Computed values

[r²SCAN] Nb2LiO5 (space group Cmcm, no. 63), (0 0 1) slab: surface energy = 0.8 J/m²
[r²SCAN+rVV10] AgAlSe2(110) with an AgGaSe2(110) overlayer, fit 2: work of separation = 1.01 J/m², shortest distance across = 2.39 Å, interface dipole = -0.06 eV
[r²SCAN+rVV10] Cs2PbSnI6 (space group P4/mmm): field gradient Vzz (Cs) = -0.013 ×10²¹ V/m², field gradient's asymmetry (Cs) = 0.00, quadrupole coupling size (Cs) = 0.0011 MHz, highest NQR line (Cs) = 0.0002 MHz, field gradient Vzz (Pb) = 0.063 ×10²¹ V/m², field gradient's asymmetry (Pb) = 0.00
[LDA (VWN)] MgScB4 (space group Pmmm), 1 + 1 superlattice: theoretical band gap = 0.0 eV
[r²SCAN+rVV10] C5H5O4Cl (space group P-1): electron effective mass = 15.00 electron masses
[r²SCAN] Li2SrTa2O7 (space group I4/mmm): mean Bader basin volume (Li) = 3.2 Å³, mean Bader basin volume (Sr) = 15.5 Å³, mean Bader basin volume (Ta) = 8.9 Å³, mean Bader basin volume (O) = 14.6 Å³
[LDA] HgCdZnMgSe4 (space group I-4, no. 82): lowest optical phonon at the zone centre (negative if imaginary) = 33.20 cm⁻¹
[r²SCAN] NbTmSr2O6 (space group Imm2, no. 44) (remark: 4f levels left out): spontaneous polarisation = 23.9 μC/cm², switching barrier upper bound = 1.3 meV/atom, polar well depth upper bound = 1.3 meV/atom, ideal switching field upper bound = 1.0 MV/cm, non-polar reference's energy above the crystal = 1.3 meV/atom
[r²SCANh] Mg3SrGeN4 (space group Cm, no. 8): theoretical band gap = 2.4 eV
[HSE] Ba4B2ON4 (space group Cmce, no. 64), (1 0 0) slab, top layer Ba, then BN2, from the bulk band edges: surface electron affinity = -0.5 eV
[HSE] Al2YLa (space group P4/mmm, no. 123), (1 1 0) slab, thickness t = 20.6 Å: theoretical band gap = 0.0 eV
[AM05] Ag3PO4 (space group P-43n): volume = 14 Å³ per atom; vs expt.: volume 13.68 Å³/atom (diffraction)
[r²SCAN+rVV10 with HSE06 band edges] GeSb2Te4 (space group R3m), interstitial Ge, in the growth that favours it most (remark: further charges may be stable): formation energy with Fermi level in mid gap = 1.91 eV
[r²SCAN+rVV10] BaH2Br4 (space group Fdd2, no. 43): field gradient Vzz (Ba) = -6.26 ×10²¹ V/m², field gradient's asymmetry (Ba) = 0.16, quadrupole coupling size (Ba) = 35.7 MHz, highest NQR line (Ba) = 17.9 MHz, field gradient Vzz (H) = 0.75 ×10²¹ V/m², field gradient's asymmetry (H) = 0.04
[r²SCAN with HSE06 band edges] RbOH·H2O (space group Cmc21, no. 36), Rb monovacancy, in the growth regime where the defect forms most readily (remark: further charges may be stable): formation energy with Fermi level in mid gap = 0.76 eV
[r²SCAN] Pt2RhLa6 (space group P21/c, no. 14): electrons per atom (filled shells, La 5d) = 2.1, band centre from the Fermi level (filled shells, La 5d) = -1.78 eV, electrons per atom (filled shells, La 4f) = 0.2, band centre from the Fermi level (filled shells, La 4f) = -2.11 eV, electrons per atom (filled shells, Rh 4d) = 8.3, band centre from the Fermi level (filled shells, Rh 4d) = -2.94 eV